DFT results

CsCl-type LaCd in Pm-3m; PBEsol; mean linear thermal expansion coefficient at 300 K: 11.06 10⁻⁶/K; mean Grüneisen parameter at 300 K: 1.145; heat capacity at constant pressure at 300 K: 51.46 J/(mol K); entropy at 298.15 K: 104.80 J/(mol K)
antifluorite Li2O; PET-OMAD-S (machine-learned potential); mean linear thermal expansion coefficient at 300 K: 20.72 10⁻⁶/K; mean Grüneisen parameter at 300 K: 1.361; heat capacity at constant pressure at 300 K: 53.79 J/(mol K); entropy at 298.15 K: 36.57 J/(mol K) [experiment: linear thermal expansion coefficient 33.6 10⁻⁶/K (300 to 1280 K, mean linear coefficient), heat capacity 54.1 J/(mol K) (298 K), standard entropy 37.57 J/(mol K) (298 K)]
L12 CuPt3 in Pm-3m; PBEsol; mean linear thermal expansion coefficient at 300 K: 8.888 10⁻⁶/K; mean Grüneisen parameter at 300 K: 2.422; heat capacity at constant pressure at 300 K: 100.00 J/(mol K); entropy at 298.15 K: 150.44 J/(mol K)
Ca3TlCd2 in P-3m1; PET-OMAD-S (machine-learned potential); mean linear thermal expansion coefficient at 300 K: 20.25 10⁻⁶/K; mean Grüneisen parameter at 300 K: 1.436; heat capacity at constant pressure at 300 K: 149.58 J/(mol K); entropy at 298.15 K: 273.36 J/(mol K)
CaMgGe in F-43m; PBEsol; mean linear thermal expansion coefficient at 300 K: 15.18 10⁻⁶/K; mean Grüneisen parameter at 300 K: 1.306; heat capacity at constant pressure at 300 K: 71.58 J/(mol K); entropy at 298.15 K: 95.76 J/(mol K)
B1 LiF; PBE; mean linear thermal expansion coefficient at 300 K: 34.49 10⁻⁶/K; mean Grüneisen parameter at 300 K: 1.762; heat capacity at constant pressure at 300 K: 43.32 J/(mol K); entropy at 298.15 K: 37.22 J/(mol K) [experiment: linear thermal expansion coefficient 35.5 10⁻⁶/K (NaCl structure, 300 K, X-ray diffraction), Grüneisen parameter 1.64 (NaCl structure, 298 K, thermodynamic), heat capacity 41.6 J/(mol K) (298.15 K, evaluated compilation), standard entropy 35.9 J/(mol K) (cubic, 298 K)]
B2 MgAg in Pm-3m; PET-OMAD-S (machine-learned potential); mean linear thermal expansion coefficient at 300 K: 23.12 10⁻⁶/K; mean Grüneisen parameter at 300 K: 2.091; heat capacity at constant pressure at 300 K: 49.32 J/(mol K); entropy at 298.15 K: 74.64 J/(mol K) [experiment: linear thermal expansion coefficient 21 10⁻⁶/K (293 K), heat capacity 48.8 J/(mol K) (290 to 373 K, mean over 17-100 C)]
rock-salt CaSe; LDA; mean linear thermal expansion coefficient at 300 K: 13.60 10⁻⁶/K; mean Grüneisen parameter at 300 K: 1.450; heat capacity at constant pressure at 300 K: 48.18 J/(mol K); entropy at 298.15 K: 67.64 J/(mol K) [experiment: heat capacity 48.1 J/(mol K) (B1, 298.15 K), standard entropy 69 J/(mol K) (cubic)]
Si7Ge in P-43m; PBEsol; mean linear thermal expansion coefficient at 300 K: 2.837 10⁻⁶/K; mean Grüneisen parameter at 300 K: 0.465; heat capacity at constant pressure at 300 K: 163.12 J/(mol K); entropy at 298.15 K: 168.24 J/(mol K)
Ca3Ga3Sn2GeH3 in R3; PBEsol; mean linear thermal expansion coefficient at 300 K: 16.87 10⁻⁶/K; mean Grüneisen parameter at 300 K: 1.321; heat capacity at constant pressure at 300 K: 244.6 J/(mol K); entropy at 298.15 K: 352.8 J/(mol K)
Tc in Fm-3m; PET-OMAD-S (machine-learned potential); mean linear thermal expansion coefficient at 300 K: 6.703 10⁻⁶/K; mean Grüneisen parameter at 300 K: 1.898; heat capacity at constant pressure at 300 K: 24.20 J/(mol K); entropy at 298.15 K: 35.80 J/(mol K) [experiment: Tc (hcp, P63/mmc): linear thermal expansion coefficient 8.06 10⁻⁶/K, heat capacity 23.5 J/(mol K) (298 K)]
rock-salt SrS in Fm-3m; PET-OMAD-S (machine-learned potential); mean linear thermal expansion coefficient at 300 K: 14.32 10⁻⁶/K; mean Grüneisen parameter at 300 K: 1.500; heat capacity at constant pressure at 300 K: 48.26 J/(mol K); entropy at 298.15 K: 68.90 J/(mol K) [experiment: linear thermal expansion coefficient 14 10⁻⁶/K (rock salt, 298 K), heat capacity 48.7 J/(mol K) (298 K), standard entropy 68.2 J/(mol K) (298.15 K, evaluated compilation)]
LuTi3N4 in Pm-3m; PET-OMAD-S (machine-learned potential); mean linear thermal expansion coefficient at 300 K: 5.639 10⁻⁶/K; mean Grüneisen parameter at 300 K: 1.288; heat capacity at constant pressure at 300 K: 154.72 J/(mol K); entropy at 298.15 K: 140.88 J/(mol K)
K4SeS in P4/mmm; PBEsol; mean linear thermal expansion coefficient at 300 K: 26.41 10⁻⁶/K; mean Grüneisen parameter at 300 K: 1.311; heat capacity at constant pressure at 300 K: 150.06 J/(mol K); entropy at 298.15 K: 249.72 J/(mol K)
oldhamite (CaS); PBEsol; mean linear thermal expansion coefficient at 300 K: 13.40 10⁻⁶/K; mean Grüneisen parameter at 300 K: 1.456; heat capacity at constant pressure at 300 K: 46.80 J/(mol K); entropy at 298.15 K: 55.88 J/(mol K) [experiment: linear thermal expansion coefficient 14.8 10⁻⁶/K (cubic, 273 to 1123 K), heat capacity 47.4 J/(mol K) (300 K), standard entropy 13.5 cal/(mol K) (crystalline solid, 298.15 K, low-temperature calorimetry)]
SrCa2NBi in P4/mmm; PBEsol; mean linear thermal expansion coefficient at 300 K: 13.65 10⁻⁶/K; mean Grüneisen parameter at 300 K: 1.429; heat capacity at constant pressure at 300 K: 117.90 J/(mol K); entropy at 298.15 K: 173.85 J/(mol K)